Formula  Symmetry  System  Method  Remark  Result  experimental value
Ge2SeTe  R3m  R3m order with 55% unlike pairs  HSE06 hybrid DFT  doubtful: it includes the strain energy of another functional's geometry  configurational energy relative to the ordered R3m structure containing 40% unlike pairs 15.41 meV/atom  -
TaNbIn  I4mm  -  r2SCAN meta-GGA  -  ε′(633 nm) 5.1; absorptive part ε_2 of the complex permittivity for 633 nm light 19  -
Sr2PrSbO6  P2_1/c  -  r2SCAN meta-GGA  -  ΔH_f -2.82 eV/atom  -
Y2AgO4  I4/mmm  -  r2SCAN meta-GGA  -  magnetic moment per atom 0.00 μB per atom  -
HgPd3O6  Cmmm  -  r2SCAN meta-GGA  -  V/N 11.7 Å^3/atom  -
C5H12Cl2N4OZn  P-1  -  r²SCAN+rVV10  -  bulk modulus divided by modulus of rigidity 2.51; longitudinal wave velocity 3.20 km/s; transverse sound velocity 1.63 km/s; average sound velocity 1.83 km/s; Debye temperature 251 K; minimum phonon thermal conductivity 0.77 W m⁻¹ K⁻¹  -
Ba2CoBr6  P2_1/c  -  r²SCAN+U+rVV10  -  V/N 31.2 Å^3/atom  -
Co2MnSe4  C2/m  absolute temperature 600 K  r2SCAN meta-GGA  metallic, and in good metals electrons carry most of the heat; the lattice part leaves out scattering by electrons, so may be too high  κ_ph 2.0 W m⁻¹ K⁻¹; k_L (no isotope scattering) 2.1 W m⁻¹ K⁻¹; κ_L at 100 nm grain size 1.8 W m⁻¹ K⁻¹; lattice thermal diffusivity (D_lat) 0.91 mm²/s; C_V 2.25 MJ/(m³ K); heat-capacity-weighted anharmonic linewidth-to-frequency ratio in percent 3.4  -
La2ZnPtO6  C2/m  -  r²SCAN+SOC  -  spin-splitting energy ΔE (VB) 0.00 meV; linear spin-splitting coefficient for holes 0.00 eV Å; SOC-induced conduction-band spin splitting 0.00 meV; coefficient α of the linear-in-k spin splitting in the conduction band 0.00 eV Å  -
Ni3C  R-3c  -  r2SCAN meta-GGA  -  bulk modulus K 216 GPa  -
lithium iron nitride  Ibam  absolute temperature 600 K  r2SCAN meta-GGA  -  κ_ph 5.9 W m⁻¹ K⁻¹; k_L (no isotope scattering) 6.0 W m⁻¹ K⁻¹; κ_L at 100 nm grain size 5.3 W m⁻¹ K⁻¹; lattice thermal diffusivity (D_lat) 1.4 mm²/s; C_V 4.14 MJ/(m³ K); heat-capacity-weighted anharmonic linewidth-to-frequency ratio in percent 7.1  -
BaCuIn  P-6m2  -  r²SCAN+rVV10  -  calculated bandgap 0.00 eV  -
LaPt2AuSi  P4/nmm  -  r2SCAN meta-GGA  -  ε_2 at 0.5 eV excluding the intraband (Drude) term 85; ε_2 at 0.75 eV excluding the intraband (Drude) term 36; ε_2 at 1 eV excluding the intraband (Drude) term 27; ε_2 at 1.25 eV excluding the intraband (Drude) term 18; ε_2 at 1.5 eV excluding the intraband (Drude) term 14; ε_2 at 2 eV excluding the intraband (Drude) term 8.8  -
ZnMg3SeTe3  Pmm2  -  HISS  -  calculated bandgap 2.83 eV  -
Ba2ZnGa3Ge4  P-4m2  -  r2SCAN meta-GGA  -  11 component of the elastic stiffness tensor in Voigt notation 87.2 GPa; 12 component of the elastic stiffness tensor in Voigt notation 57.6 GPa; 13 component of the elastic stiffness tensor in Voigt notation 30.5 GPa; 33 component of the elastic stiffness tensor in Voigt notation 104 GPa; 44 component of the elastic stiffness tensor in Voigt notation 43.3 GPa; 66 component of the elastic stiffness tensor in Voigt notation 30.1 GPa  -
Mg3CdTe4  P-4m2  atoms: as cut  G0W0 from r²SCAN  -  calculated G₀W₀ gap 3.39 eV  Mg3CdTe4 (alloy, F-43m): band gap 2.8 eV (film)